First-principles data

Formula & Space group & Case & Functional & Remark & Calculated VBM–CBM gap [eV] & experiment \\
\hline
Gd3AcV4O16 & C222 & - & HSE06 & - & 4.54 & - \\
CoNiB2 & Amm2, No. 38 & pressure: 12 GPa & r2SCAN+rVV10 & - & 0.00 & - \\
Mg2Si & Fm-3m, No. 225 & (001) biaxial strain, ε = +1% & PBEsol & doubtful: the gap is so narrow that the bands may be crossed or inverted & 0.05 & unstrained Mg2Si (cubic, Fm-3m): band gap 0.77 eV \\
C24H22N4O8S2 & P-1, No. 2 & - & HSE06 & - & 3.47 & - \\
Ti3Ni3GeSi2 & - & thin film exposing the (10-10) face, film thickness ~10 Å, plane indexed on the ordered lattice, Pb replacing the outermost Si atoms & HSE06 & - & 0.00 & - \\
TlInSb4 & P6/mmm & 2 + 2 superlattice & TPSS & - & 0.00 & - \\
Ag2ZnSiO4 & Pc, No. 7 & - & HSE06 & - & 2.24 & - \\
Na2CaNpCl8 & P2/m, No. 10 & - & HSE06 & - & 3.07 & - \\
Gd3AuO6 & P-1 & - & HSE06 & - & 3.51 & - \\
ordered KVBr2.5Cl0.5 & Amm2, No. 38 & in the unit cell of Rb2V2Br5Cl & r2SCAN & - & 1.63 & - \\
Hg3SnSe2Br6 & C2/m & - & r2SCAN & - & 1.51 & - \\
InSnBi & R3m & - & HSE06 & - & 0.00 & - \\
TaIr2Co & Amm2, No. 38 & - & LDA & - & 0.00 & - \\
As2WTe3 & P-3m1, No. 164 & in the unit cell of As2SbTe3 & HSE06 & - & 0.00 & - \\
SrMnO3 & P63mc & - & r2SCAN+U & - & 2.75 & SrMnO3 (4H hexagonal perovskite, P63/mmc): band gap 2.5 eV (film, UV-Vis transmission) \\
RbGaHf2O6 & P4/mmm, No. 123 & (110) biaxial strain, ε = +3% & r2SCAN & - & 1.99 & - \\
Ag6CoF12 & P-1, No. 2 & - & r2SCAN+U & - & 0.00 & - \\
ordered Hf0.75Zr0.25S2 & C2/m, No. 12 & - & HSEsol & - & 1.20 & - \\
orthorhombic perovskite YInO3 & - & - & GW (G0W0 from r2SCAN) & - & 4.74 & YInO3 (P63cm): band gap 3.8 eV (powder, diffuse reflectance edge) \\
Sr4OBr6 & P63mc, No. 186 & - & HSE06 & - & 5.73 & - \\
Sr2FeNpO6 & P21/c, No. 14 & - & HSE06 & - & 1.71 & - \\
InGaNAs & Pm, No. 6 & - & HSE06 & - & 0.00 & - \\
Ca3V2Si4O14 & C2/c, No. 15 & - & HSE06 & - & 3.15 & - \\
ZnMn4Se8 & F-43m & - & HSE06 & - & 0.00 & - \\